{"formula": "CsCl-type RuSi", "xc": "DFT (PBEsol)", "resistivity at 300 K [μΩ cm]": 4.4}
{"formula": "Nb3Sb", "sg": "Pm-3n", "xc": "DFT (r2SCAN)", "resistivity at 300 K [μΩ cm]": 75.2, "measured": "resistivity = 72 μΩ cm (single crystal, 300 K, four-probe ac)"}
{"formula": "V", "sg": "Im-3m", "case": "uniaxially strained by +1.5% along [001]", "xc": "DFT (PBEsol)", "remark": "doubtful", "resistivity at 300 K [μΩ cm]": 24.3, "measured": "unstrained V (Im-3m): resistivity = 19.6 μΩ cm (electrical conductivity)"}
{"formula": "ZrRuAs", "sg": "P-62m", "xc": "DFT (PBEsol)", "resistivity at 300 K [μΩ cm]": 154.9}
{"formula": "NaAlGe", "sg": "P4/nmm", "xc": "DFT (PBEsol)", "remark": "doubtful", "resistivity at 300 K [μΩ cm]": 121.7, "measured": "resistivity = 300 μΩ cm (anti-PbFCl type, tetragonal, single crystal, in the basal plane, 300 K, four-terminal resistivity)"}
{"formula": "α-Ga", "case": "uniaxially strained by +1% along [100]", "xc": "DFT (PBEsol)", "remark": "doubtful: the k-mesh, or the interpolation on it, may be too coarse", "resistivity at 300 K [μΩ cm]": 13.4, "measured": "unstrained Ga (orthorhombic, Cmce): resistivity = 13.6 μΩ cm"}
{"formula": "TaMo3", "sg": "P4/mmm", "xc": "DFT (PBEsol)", "resistivity at 300 K [μΩ cm]": 4.4}
{"formula": "C15 CaNi2", "xc": "DFT (r2SCAN)", "resistivity at 300 K [μΩ cm]": 24.7}
{"formula": "RhCuAl2", "sg": "P4/mmm", "xc": "DFT (PBEsol)", "resistivity at 300 K [μΩ cm]": 10.4}
{"formula": "rock-salt ScBi", "sg": "Fm-3m", "xc": "DFT (r2SCAN)", "resistivity at 300 K [μΩ cm]": 19.6}
{"formula": "NiAs-type LaI", "xc": "DFT (r2SCAN)", "resistivity at 300 K [μΩ cm]": 37.5}
{"formula": "CaF2-type CoSi2", "case": "pressure: 2 GPa", "xc": "DFT (r2SCAN)", "resistivity at 300 K [μΩ cm]": 8.6, "measured": "CoSi2 (Fm-3m) at ambient pressure: resistivity = 15 μΩ cm (single crystal, 298 K, high residual resistivity from defects)"}
{"formula": "WMo3N4", "sg": "P-6m2", "xc": "DFT (PBEsol)", "resistivity at 300 K [μΩ cm]": 15.4}
{"formula": "LaB6", "sg": "Pm-3m", "xc": "DFT (r2SCAN)", "resistivity at 300 K [μΩ cm]": 7.2, "measured": "resistivity = 15 μΩ cm (300 K)"}
{"formula": "Th2Sb3Se", "sg": "P4mm", "xc": "DFT (PBEsol)", "resistivity at 300 K [μΩ cm]": 16.5}
{"formula": "Rb", "sg": "Fm-3m", "xc": "DFT (PBEsol)", "resistivity at 300 K [μΩ cm]": 11.4, "measured": "Rb (bcc, Im-3m): resistivity = 12.1 μΩ cm"}
{"formula": "TaNbSi", "sg": "P3m1", "xc": "DFT (r2SCAN)", "resistivity at 300 K [μΩ cm]": 20.9}
{"formula": "rock-salt SnAs", "sg": "Fm-3m", "case": "at 1.5 GPa", "xc": "DFT (PBEsol)", "resistivity at 300 K [μΩ cm]": 6.7, "measured": "SnAs (Fm-3m) at ambient pressure: resistivity = 50 μΩ cm (298 K)"}